First-principles data

We ran DFT-PBEsol on HfTiO (P2/m) and found that its density of electronic states g(E) within roughly 0.4 eV on either side of the Fermi level is 0.391 states/eV per atom.
When rhombohedral TiNb3Co7Cu (R3m) (-3% [11-20] uniaxial strain) is calculated with DFT-PBEsol, the density of electronic states g(E) within roughly 0.4 eV on either side of the Fermi level is 1.423 states/eV per atom, the total energy per atom referenced to zero strain is 12.64 meV per atom and the applied uniaxial stress (σ > 0 for tension) is -10.74 GPa.
When tetragonal MnCo5Pt2 (I4/mmm) is calculated with DFT (r2SCAN), the density of electronic states g(E) within roughly 0.4 eV on either side of the Fermi level is 0.621 states/eV per atom, the spin polarisation of the electronic states near the Fermi level is -53.48 %, the Voigt–Reuss–Hill shear modulus is 95.41 GPa, the VRH-averaged elastic modulus E is 246.0 GPa, the highest zone-center phonon frequency of the computed cell is 287.5 cm-1 and the maximum atom-resolved spin moment is 3.736 Bohr magnetons.
We ran DFT-PBEsol on Ru incorporated on the Co sublattice (Ru_Co) (site 2 of 4) in hexagonal Rh3Co7 (P-6m2) (with 4.76% ruthenium) and found that its density of electronic states g(E) within roughly 0.4 eV on either side of the Fermi level is 1.251 states/eV per atom, its spin polarisation of the electronic states near the Fermi level is -5.23 %, its net spin magnetization integrated over the cell is 36.96 Bohr magnetons and its maximum atom-resolved spin moment is 1.802 Bohr magnetons.
We ran DFT-PBEsol on orthorhombic tantalum disilicide (Fddd) and found that its density of electronic states g(E) within roughly 0.4 eV on either side of the Fermi level is 0.308 states/eV per atom, its Voigt–Reuss–Hill shear modulus is 121.0 GPa, its VRH-averaged elastic modulus E is 297.9 GPa, its ν_VRH is 0.231, its aggregate compressional wave velocity VP is 6.153 km/s and its isotropic aggregate VS is 3.639 km/s. As measured, TaSi2 (P6222) has a Young's modulus of 337 GPa (293 K). As measured, TaSi2 (P6422) has a shear modulus of 151 GPa (295 K, resonant ultrasound spectroscopy) and a Poisson's ratio of 0.19 (295 K, resonant ultrasound spectroscopy).
When Pt3Pd2Zn4 (P-3m1) is calculated with DFT (LDA), the density of electronic states g(E) within roughly 0.4 eV on either side of the Fermi level is 0.308 states/eV per atom.
When a neutral Rh vacancy in LaNiRhSn2 (P4/nmm) (30-atom cell) is calculated with hybrid DFT (HSE06), the density of electronic states g(E) within roughly 0.4 eV on either side of the Fermi level is 0.417 states/eV per atom.
We ran HSE12 on MgCdCu3Sn (P63mc) and found that its density of electronic states g(E) within roughly 0.4 eV on either side of the Fermi level is 0.175 states/eV per atom.
We ran PBEsol+SOC on rhombohedral LaB2C (R-3m) and found that its density of electronic states g(E) within roughly 0.4 eV on either side of the Fermi level is 0.301 states/eV per atom.
When STe2 (Fmmm) is calculated with HSE06+D3(BJ) (remark: doubtful), the density of electronic states g(E) within roughly 0.4 eV on either side of the Fermi level is 0.376 states/eV per atom.
We ran OFR2 on monoclinic W2Nb2S4Te3Se (Pm) and found that its density of electronic states g(E) within roughly 0.4 eV on either side of the Fermi level is 0.420 states/eV per atom.
We ran hybrid DFT (HSE06) on trigonal Mg3Cu3S4Te2 (P3m1) and found that its density of electronic states g(E) within roughly 0.4 eV on either side of the Fermi level is 0.445 states/eV per atom.